## Y$_2$CrSbO$_7$ (space group Imma)
r2SCAN+U results
V/N: 12.0 Å3/atom

## ZnP$_4$O$_{11}$ (space group P2$_1$/c)
r²SCAN results
V/N: 13.0 Å3/atom
expt.: volume 12.82 Å³/atom (diffraction)

## SnV3S6 (space group P6322)
r²SCAN results
V/N: 19.5 Å3/atom

## HfTaAg (space group P4/nmm)
TM results
V/N: 18.5 Å3/atom

## BaSrPb (space group P4/nmm)
N12 results
V/N: 43.5 Å3/atom

## LaYNiPt (space group Amm2)
r²SCAN results
V/N: 22.6 Å3/atom

## InGa$_7$As$_8$ (space group F$\bar{4}$3m)
r²SCAN results
V/N: 23.4 Å3/atom

## Tl6WO12 (space group R-3)
r2SCAN+rVV10 results
V/N: 13.5 Å3/atom